DFT results

At the GGA-PBEsol level, rock-salt SrS (Fm-3m) (+3% biaxial strain in the (111) plane) shows an a-axis lattice constant of 6.040 angstrom, a mass per unit volume of 3.615 g/cm3, an avg. NN distance r_NN of 3.020 angstrom, a minimum first-shell distance around S of 3.020 angstrom, a maximum first-shell bond length around sulfur of 3.020 angstrom and an ε_⊥ (normal to the (111) plane) of -2.486 %. Measurements on unstrained SrS (Fm-3m) find a = 6.02 Å (298 K). Measurements on unstrained SrS (NaCl type, Fm-3m) find a density of 3.7 g/cm³.
At the GGA-PBEsol level, Nb3Al5 (P4/mmm) shows an a-axis lattice constant of 3.934 angstrom, a c-axis lattice parameter of 8.303 angstrom, a mass per unit volume of 5.344 g/cm3 and an avg. NN distance r_NN of 2.782 angstrom.
At the GGA-PBEsol level, Os (P63/mmc) (at 1.5 GPa) shows an a-axis lattice constant of 2.724 angstrom, a c-axis lattice parameter of 4.304 angstrom, a mass per unit volume of 22.84 g/cm3, an avg. NN distance r_NN of 2.666 angstrom, a minimum first-shell distance around Os of 2.666 angstrom and a maximum first-shell bond length around osmium of 2.724 angstrom. Experiment gives Os (P63/mmc) at ambient pressure a = 2.73, c = 4.31 Å. Experiment gives Os (hexagonal, P63/mmc) at ambient pressure a density of 22.6 g/cm³.
At the GGA-PBEsol level, NbWMo2 (Cmmm) shows an a-axis lattice constant of 3.164 angstrom, a lattice constant b of 4.485 angstrom, a c-axis lattice parameter of 8.958 angstrom, a mass per unit volume of 12.24 g/cm3 and an avg. NN distance r_NN of 2.712 angstrom.
At the PBE+D3(BJ) level, an isolated sheet of Sb2SSeTe (bilayer, parallel stacking, Te over Sb) shows an a-axis lattice constant of 4.041 angstrom, an avg. NN distance r_NN of 2.854 angstrom, a z_max − z_min of the atomic positions of 16.64 angstrom and a centre-to-centre interlayer spacing of 9.779 angstrom.
At the GGA-PBEsol level, fcc Ir (Fm-3m) (at 12 GPa) shows an a-axis lattice constant of 3.798 angstrom, a mass per unit volume of 23.31 g/cm3, an avg. NN distance r_NN of 2.686 angstrom, a minimum first-shell distance around Ir of 2.686 angstrom, a maximum first-shell bond length around iridium of 2.686 angstrom and a volumetric change of -2.829 %. In the lab, Ir (cubic, Fm-3m) at ambient pressure shows a density of 22.5 g/cm³. In the lab, Ir (fcc, Fm-3m) at ambient pressure shows a = 3.831 Å (293 K).
According to GGA-PBEsol, β-Zr has an a-axis lattice constant of 3.521 angstrom, a mass per unit volume of 6.943 g/cm3, an avg. NN distance r_NN of 3.049 angstrom and an average distance from Zr to its 8 nearest neighbors of 3.049 angstrom. Measurements on Zr (Im-3m) find a = 3.62 Å (β, bcc) and a density of 6.44 g/cm³ (β, bcc, high-temperature phase).
At the GGA-PBEsol level, NbMoCN (P3m1) shows an a-axis lattice constant of 2.905 angstrom, a c-axis lattice parameter of 5.746 angstrom, a mass per unit volume of 8.496 g/cm3 and an avg. NN distance r_NN of 2.189 angstrom.
According to GGA-PBEsol, Pt2Al3 (P-3m1) has an a-axis lattice constant of 4.205 angstrom, a c-axis lattice parameter of 5.183 angstrom, a mass per unit volume of 9.859 g/cm3, an avg. NN distance r_NN of 2.513 angstrom, a minimum first-shell distance around Al of 2.498 angstrom and a maximum first-shell bond length around aluminum of 3.042 angstrom. When Pt2Al3 (P-3m1) is measured, a = 4.207, c = 5.173 Å (Ni2Al3 type, powder XRD with LaB6 standard). When Pt2Al3 (phase not stated) is measured, the density is 9.862 g/cm³ (phase stable below 1794 K, X-ray).
According to GGA-PBEsol, D022 TiAl3 (I4/mmm) (+1.5% biaxial strain in the (001) plane) has an a-axis lattice constant of 3.872 angstrom, a c-axis lattice parameter of 8.503 angstrom, a mass per unit volume of 3.356 g/cm3, an avg. NN distance r_NN of 2.738 angstrom, a minimum first-shell distance around Al of 2.738 angstrom and a maximum first-shell bond length around aluminum of 2.875 angstrom. Experimentally, unstrained TiAl3 (D0_22, I4/mmm) has a = 3.85, c = 8.59 Å. Experimentally, unstrained TiAl3 (I4/mmm) has a density of 3.35 g/cm³.
According to GGA-PBEsol, NaInSe2 (R-3m) has an a-axis lattice constant of 3.972 angstrom, a c-axis lattice parameter of 20.90 angstrom, a mass per unit volume of 5.158 g/cm3 and an avg. NN distance r_NN of 2.823 angstrom. Experimentally, it has a = 3.972, c = 20.89 Å (diffraction).
According to GGA-PBEsol, hcp Re has an a-axis lattice constant of 2.751 angstrom, a c-axis lattice parameter of 4.442 angstrom, a mass per unit volume of 21.24 g/cm3, an avg. NN distance r_NN of 2.730 angstrom, a minimum first-shell distance around Re of 2.730 angstrom and a maximum first-shell bond length around rhenium of 2.751 angstrom. In the lab, it shows a = 2.761, c = 4.458 Å (hcp, X-ray diffraction) and a density of 21.04 g/cm³ (hexagonal close-packed).